composition & method & unit cell volume \\
\hline
HgGa2Te4 (β, I-42m, Z = 2) & experiment & 437 Å³, or 31.21 Å³ per atom \\
GdB4 (P4/mbm, 20 atoms per cell) & experiment & 206.7 Å³, or 10.34 Å³ per atom \\
Fe2As (P4/nmm, Z = 2, 295 K, powder X-ray diffraction) & experiment & 78.68 Å³, or 13.11 Å³ per atom \\
DyMgPb (I4/mmm, 12 atoms per cell, 295 K, powder X-ray diffraction) & experiment & 309.7 Å³, or 25.81 Å³ per atom \\
LaTiNO2 (alloy, Imma, 20 atoms per cell, 300 K, synchrotron powder XRD) & experiment & 245.8 Å³, or 12.29 Å³ per atom \\
NaEuS2 (R-3m, hexagonal axes, 12 atoms per cell, powder, diffraction) & experiment & 281.8 Å³, or 23.49 Å³ per atom \\
C12H24INaO6 (R-3, hexagonal axes, 132 atoms per cell, 293 K, diffraction) & experiment & 1266 Å³, or 9.59 Å³ per atom \\
TbNiBi (F-43m, Z = 4, polycrystal, powder X-ray diffraction) & experiment & 263.7 Å³, or 21.98 Å³ per atom \\
Nd3Ni2B2N3 (I4/mmm, 20 atoms per cell, 295 K, X-ray powder diffraction) & experiment & 264.8 Å³, or 13.24 Å³ per atom \\
Mg3Cr2(SiO4)3 (knorringite, Ia-3d, Z = 8) & experiment & 1570 Å³, or 9.81 Å³ per atom \\
Cu3Al (Fe3Al type (D0_3), Fm-3m, Z = 4) & experiment & 198.4 Å³, or 12.40 Å³ per atom \\
LaOFeAs (tetragonal, ZrCuSiAs type, P4/nmm, 8 atoms per cell, powder, 300 K, XRD Rietveld) & experiment & 141.9 Å³, or 17.74 Å³ per atom \\
TmTe (Fm-3m, Z = 4, diffraction) & experiment & 220.6 Å³, or 27.57 Å³ per atom \\
Cr2GeC (MAX phase, P63/mmc, 8 atoms per cell) & experiment & 91.04 Å³, or 11.38 Å³ per atom \\
ThPS (P4/nmm, Z = 2, 295 K, X-ray diffraction) & experiment & 129.9 Å³, or 21.66 Å³ per atom \\
GaI3 (P21/c, 16 atoms per cell, diffraction) & experiment & 657.3 Å³, or 41.08 Å³ per atom \\